DFT results

ScPtZn (Cmcm) by DFT-r2SCAN -> density 9.88 g/cc, atomisation energy per atom 4.74 eV atom⁻¹, total DOS at the Fermi energy 0.44 per eV per atom
wolframite-type MgWO4 (P2/c) by DFT-HSE06 -> calculated minimum direct band gap 5.04 eV, density 6.89 g/cc; vs observed: band gap = 4.06 eV (wolframite, monoclinic), density = 6.89 g/cm³
Ca1 Ga1 Hg1 (P-6m2) by DFT-r2SCAN -> heat of formation -0.54 eV atom⁻¹
Ni1 O2 Pd1 (R-3m) by DFT-r2SCAN -> calculated E_gap 0.47 eV
AlB2-type YB2, under 12 GPa pressure by DFT-PBE -> average volume per atom 11.3 Å³ per atom; vs observed: YB2 (P6/mmm) at ambient pressure: volume = 12.12 Å³/atom (diffraction)
wurtzite AlP by GLLB-SC -> directionally averaged hole effective mass (harmonic mean) 0.509 m_e
H2 Sr1 (Fm-3m) by r²SCAN+rVV10, averaged at 300 K -> avg. m_h* 0.38 m_e
Cu1 I1 (Cmcm) by r²SCAN+rVV10 -> heat of formation -0.14 eV atom⁻¹; vs observed: Cu1 I1 (marshite, F-43m): formation enthalpy = -67.8 kJ/mol (298 K)